First-principles data

Task: estimate the r²SCAN result for Sr2Pd12Si7 in P-6.
Answer: imaginary part of the interband dielectric function at 3 eV 11 and imaginary part of the interband dielectric function at 5 eV 6.3

Task: estimate the PBEsol result for PtCu3 in Pmm2 (-3% [010] uniaxial strain, lateral dimensions fixed).
Answer: near-Fermi-level density of states (DOS, window half-width ≈ 0.2 eV) 0.340 states/eV per atom, mean Fermi velocity ⟨vF⟩ 6.138 10⁵ m/s and uniaxial normal stress (compression negative) -10.80 GPa

Task: estimate the r²SCAN result for YNi9In2 in P4/mbm.
Answer: partial DOS of Y 4d states at EF per eV and Y atom 0.31, partial DOS of Ni 3d states at EF per eV and Ni atom 0.80, partial DOS of In 5s states at EF per eV and In atom 0.061 and partial DOS of In 5p states at EF per eV and In atom 0.25

Task: estimate the PBEsol result for MnPd5Co6 in Cmmm.
Answer: magnetization M 1.29 μB per atom

Q: What does r2SCAN+rVV10 give for Fr3NbTeS3 in R3m?
A: The E_hull is 45 meV/atom, the density is 5.16 g cm⁻³ and the DFT+SOC formation energy is -1.303 eV/atom.

Q: What does PBEsol give for InB3As2Sb2 in P-4m2?
A: The lowest zone-center optical phonon frequency (negative if imaginary) is 49.88 cm^-1.

Measurements on RuB2 (Pmmn) find a volume of 8.97 Å³/atom (diffraction).
Q: What does LDA give for orthorhombic RuB2?
A: The V/N is 8.7 Å³ per atom.

Task: estimate the r²SCAN result for Tc8GeSi in Amm2.
Answer: formation enthalpy -0.08 eV/atom

Q: What does HSE06 give for the Ba(3d5/2) photoemission peak of BaTi2O5 in Pnma?
A: The binding energy relative to the valence band maximum is 772.74 eV.

Task: estimate the r²SCAN result for La2Ni3Ge5(010) surface in Ibam (spin polarization neglected).
Answer: surface energy γ 1.02 J/m^2

Q: What does PBEsol give for BaRh2Ga in R-3m?
A: The formation enthalpy is -0.41 eV/atom.

Task: estimate the r²SCAN result for MgRuSn in Imma.
Answer: unscreened intraband plasma energy 4.23 eV, lowest principal unscreened plasma frequency 3.63 eV, lowest plasmon energy ħω_pl 15.34 eV, percentage of solar radiation absorbed by an opaque slab 47 %, luminous transmittance of a 10 nm thick film 41 % and spectral width of the indefinite-permittivity range 0.00 eV

Task: estimate the r²SCAN result for Zr4ZnC2S in P-6m2.
Answer: density of states at the Fermi level 0.56 per eV per atom

Task: estimate the r2SCAN, against HSE06's band edges result for Ga on Ge's site in Sn7GeO16 in Immm.
Answer: defect acceptor level above the valence band edge 0.83 eV and trap depth of the deepest defect level, relative to the nearest band edge 0.83 eV

Task: estimate the r2SCAN with HSE06's shift result for amorphous Ge0.47Te0.19Se0.16S0.18 (remark: a learned potential made the glass).
Answer: index of refraction (n) for 1550 nm light 3.755

Q: What does r2SCAN+rVV10 give for the 189Os Mössbauer spectrum of OsOF4 in P21/c?
A: The osmium isomer shift δIS (rel. to Ir-189 source) is -0.48 mm/s.

Q: What does r²SCAN give for Nb5Cr4Al in P4/mmm (remark: metallic, and in good metals electrons carry most of the heat)?
A: The Pugh's ductility index (B/G) is 3.38, the longitudinal elastic wave velocity (vl) is 5.72 km s⁻¹, the speed of sound (transverse waves) is 2.64 km s⁻¹, the average sound velocity is 2.97 km s⁻¹, the θD is 357 K and the minimum phonon thermal conductivity is 0.99 W m-1 K-1.

Q: What does HSE06 give for a fluorine-on-sulfur substitution (F_S) in Ag2MgGeS4 in I-4?
A: The trap level Et − Ev (−/+) is 1.67 eV and the trap depth Ec − Et (−/+) is 0.76 eV.

Q: What does r²SCAN give for Cu2NiPS4 in I-4?
A: The theoretical E_gap is 0.21 eV.

Q: What does HSE06+SOC give for conduction-band electrons in Ruddlesden-Popper Sr2HfO4?
A: The Seebeck coefficient (1e+18 cm⁻³ doping, 900 K) is -626 μV/K, the Seebeck coefficient (1e+19 cm⁻³ doping, 900 K) is -428 μV/K, the Seebeck coefficient (1e+20 cm⁻³ doping, 900 K) is -233 μV/K and the Seebeck coefficient (1e+21 cm⁻³ doping, 900 K) is -71 μV/K.

Task: estimate the r2SCAN+rVV10 result for amorphous Si0.57Y0.27Zr0.16O1.86 (remark: a learned potential made the glass; this method failed its lab check; its conductivities tend to be low).
Answer: Allen-Feldman thermal conductivity at 100 K 0.393 W m-1 K-1, Allen-Feldman thermal conductivity at 150 K 0.526 W m-1 K-1, Allen-Feldman thermal conductivity at 200 K 0.617 W m-1 K-1, Allen-Feldman thermal conductivity at 250 K 0.681 W m-1 K-1, Allen-Feldman thermal conductivity at 400 K 0.794 W m-1 K-1 and Allen-Feldman thermal conductivity at 500 K 0.835 W m-1 K-1

Q: What does r2SCAN+U give for CuNiTeO6 in P4_2nm?
A: The Pugh's ductility index (B/G) is 2.21, the longitudinal elastic wave velocity (vl) is 6.94 km s⁻¹, the speed of sound (transverse waves) is 3.69 km s⁻¹, the average sound velocity is 4.12 km s⁻¹, the θD is 566 K and the minimum phonon thermal conductivity is 1.7 W m-1 K-1.

Task: estimate the r²SCAN result for Ti2Nb2Ir in I4/mmm.
Answer: real part of the dielectric function at 633 nm -10 and Im(ε) at 633 nm 27

Q: What does HSE06+SOC give for AlAs1−xSbx (x = 0.125)/AlxGa1−xAs (x = 0.5625), pseudomorphic on GaAs(001)?
A: The Ec(Al0.5625Ga0.4375As) - Ec(AlAs0.875Sb0.125) is 0.285 eV, the Ev(AlAs0.875Sb0.125) - Ev(Al0.5625Ga0.4375As) is 0.047 eV, the theoretical band gap of AlAs0.875Sb0.125 is 1.624 eV and the theoretical band gap of Al0.5625Ga0.4375As is 1.956 eV.

Q: What does r²SCAN give for a neutral zirconium vacancy (V_Zr) in ZrAu2 in I4/mmm?
A: The change in net spin moment caused by a single vacancy is -2.75 μ_B.

Q: What does r²SCAN give for Co6NiPt12 in R-3?
A: The magnetization M is 0.92 μB per atom.

Q: What does r2SCAN+rVV10 give for MgHgTe2 in Pmn2_1?
A: The EFG tensor eigenvalue Vzz for Mg is -0.122 ×10²¹ V/m², the EFG asymmetry (Mg) is 0.83, the magnitude of the Mg quadrupole coupling constant is 0.585 MHz and the position of the highest-frequency peak in the magnesium NQR spectrum is 0.159 MHz.

Q: What does HSE06 give for a strontium-on-silver substitution (Sr_Ag) in CaAgSbTe3 in P2_1/m?
A: The trap level Et − Ev (−/+) is 0.95 eV and the trap depth Ec − Et (−/+) is 0.27 eV.

Q: What does r²SCAN give for Mo2FeNi6 in C2/m?
A: The density of states at the Fermi level is 1.05 per eV per atom.

Q: What does r2SCAN+rVV10 with HSE06 band edges give for Te vacancy in MgCd3Te4 in P-43m (remark: further charges may be stable)?
A: The no-phonon line energy for hole trapping by the defect in charge state +1 is 1.46 eV, the avg. phonon energy (h⁺ capture at q = +1) is 8 meV and the classical barrier for nonradiative hole capture in charge state +1 is 0.03 eV.

Task: estimate the r²SCAN result for Zn2Te3O8 in C2/c.
Answer: mean phonon frequency ⟨ω⟩ for Zn atoms 171 cm^-1, mean phonon frequency ⟨ω⟩ for Te atoms 182 cm^-1 and mean phonon frequency ⟨ω⟩ for O atoms 425 cm^-1

Task: estimate the r2SCAN with HSE06 band edges result for a phosphorus vacancy (V_P) in chalcopyrite BeSnP2.
Answer: ZPL position for electron capture by a center of charge +1 0.97 eV, Franck–Condon shift for electron capture at charge +1 0.21 eV, ⟨ħω⟩ (e⁻ capture, initial q = +1) 30 meV, S (Huang–Rhys, lower bound) for e⁻ capture at q = +1 6.9, classical barrier for electron capture by multiphonon emission at a center of charge +1 0.70 eV and luminescence band maximum for radiative capture of an electron by the defect with charge +1 0.76 eV